Calculated properties

We ran DFT-r2SCAN on GaSb (100) with a VRh overlayer and found that its specific interfacial energy is 0.37 J m-2.
When GdPoI in Pmmn is calculated with r2SCAN+rVV10, the net spin moment is 0.00 μB per atom.
We ran DFT-r2SCAN on Ca2AcCuS4 in Cmcm and found that its hole effective mass along the c axis is 0.63 m₀, its effective hole mass parallel to a is 2.0 m₀ and its mh* (∥ b) is 4.0 m₀.
We ran r2SCAN with spin–orbit coupling on hole carriers in K3LuV2O8 in No. 164 (remark: The holes are so heavy that they may hop rather than move in bands, which the calculation assumes) and found that its Seebeck coefficient at 300 K and a carrier concentration of 1e+18 cm⁻³ is 782 μV K⁻¹, its Seebeck coefficient at 300 K and a carrier concentration of 1e+19 cm⁻³ is 583 μV K⁻¹, its Seebeck coefficient at 300 K and a carrier concentration of 1e+20 cm⁻³ is 385 μV K⁻¹ and its Seebeck coefficient at 300 K and a carrier concentration of 1e+21 cm⁻³ is 189 μV K⁻¹.
We ran DFT-r2SCAN on Ag8Zn2In in No. 12 and found that its plasma energy ħω_p is 7.76 eV, its vF,rms is 12.5 ×10⁵ m/s, its figure of merit ρ0λ is 10.5 ×10⁻¹⁶ Ω m², its smallest principal plasma frequency is 7.30 eV, its maximum plasma energy ħω_p is 8.21 eV and its ρλ product along the best axis is 9.56 ×10⁻¹⁶ Ω m².
When CaTiPb2O6 in No. 99 is calculated with DFT-r2SCAN, the mass density is 7.047 g/cm3, the mean nearest-neighbor separation is 2.071 Å, the cell parameter a is 3.905 Å, the unit-cell parameter c is 9.245 Å and the Ca-site bond length averaged over the 12 nearest neighbours is 2.886 Å.
We ran DFT-PBEsol on ordered Ba0.5Ca0.5 in No. 59 (on the lattice of BaSr) (remark: doubtful) and found that its electron-phonon coupling strength λ is 0.253 and its electron mean free path at 300 K is 5.299 nm.
When WRu3 in No. 139 is calculated with MACE-MPA-0 (machine-learned potential), the B0 is 318 GPa.
When ScTa5C6 in No. 12 is calculated with DFT-r2SCAN, the Sc 3d PDOS at EF (states/eV/Sc atom) is 0.16, the Ta 5d PDOS at EF (states/eV/Ta atom) is 0.38 and the C 2p PDOS at EF (states/eV/C atom) is 0.14.
When Ag2GaAlSe4 in No. 82 is calculated with r2SCAN+rVV10 shifted to the HSE06 gap, the calculated absorption edge offset above Eg is 0.15 eV, the lowest photon energy with direct absorption coefficient α_dir ≥ 10 μm⁻¹ is 3.17 eV, the optical absorption coefficient for vertical transitions at a wavelength of 589 nm is 1.2 per μm and the ideal solar cell efficiency η (thickness L = 0.5 μm, direct absorption) is 20.9 %.
When LiRhO2 (10-14) on top of NbFeSb (110), coincidence cell 2 is calculated with r2SCAN+rVV10 with HSE06 band edges, the valence band step from the substrate to the film is -0.899 eV and the conduction band step from the substrate to the film is 1.23 eV.
When T′-phase lanthanum cuprate is calculated with DFT-r2SCAN, the volume is 14.3 Å³/atom. Experiment gives La2CuO4 (Cmce) a volume of 13.63 Å³/atom (diffraction).
We ran DFT-r2SCAN on NiFeS4 in P21/c (at 300 K) and found that its ω at 50% κph accumulation is 111 cm-1 and its ω at 90% κph accumulation is 255 cm-1.
We ran r2SCAN+rVV10 on GaUCl6 in No. 12 and found that its gallium 4s occupation number per atom is 1.9, its band center ε_4s − E_VBM of occupied Ga states is -2.33 eV, its gallium 4p occupation number per atom is 0.8, its uranium 6d occupation number per atom is 2.4, its uranium 5f occupation number per atom is 2.7 and its band center ε_5f − E_VBM of occupied U states is -1.25 eV.
When face-centered cubic argon is calculated with DFT-PBEsol, the calculated energy band gap is 8.55 eV. In the lab, it shows a band gap of 14.2 eV (fcc).
When SrHfTe3 in No. 12 is calculated with r2SCAN+rVV10, the volume is 36.4 Å³/atom.
When B32 sodium thallide(331) surface is calculated with DFT-r2SCAN, the WF is 2.93 eV.
When Co3PdNi4 in No. 12 (at 5 GPa) is calculated with DFT-PBEsol, the calculated energy band gap is 0.00 eV.
When RbBe2B2O4(BO3) in No. 31 is calculated with DFT-r2SCAN (remark: signs depend on the cell's orientation), the electro-optic tensor element r33 is -0.62 pm/V, the electro-optic tensor element r23 is 0.56 pm/V, the electro-optic tensor element r42 is 0.30 pm/V, the electro-optic tensor element r51 is -0.19 pm/V and the electro-optic tensor element r13 is -0.04 pm/V.
We ran r2SCAN+rVV10 on SbTe2Se6 in No. 12 and found that its absorption cross section per unit volume of a small sphere in water from 400 to 700 nm is 6.5 μm²/μm³ and its absorption cross section per unit volume of a small sphere in water from 700 to 1350 nm is 1.5 μm²/μm³.
When the Li(Sr) defect in Sr2YAlTe5 in No. 36 (site 4a at 0 0.12 0.36, in the growth that favours it most) is calculated with r2SCAN+rVV10 with HSE06 band edges, the formation energy at the VBM for charge state +1 is 1.12 eV, the formation energy at the VBM for charge state 0 is 1.27 eV and the formation energy at the VBM for charge state -1 is 1.43 eV.
We ran DFT-r2SCAN on V5Mn4Fe in P4/mmm and found that its net spin moment is 0.17 μB per atom.
We ran DFT-r2SCAN on Mg3ZnSn2 in Ibam and found that its product of resistivity and electron mean free path along the least favourable axis is 29.0 ×10⁻¹⁶ Ω m².
We ran DFT-r2SCAN on LaNb2Ir2 in No. 139 and found that its L* (CIELAB colour) is 77, its color coordinate a* is -1, its b* value is 3 and its chroma C* is 4.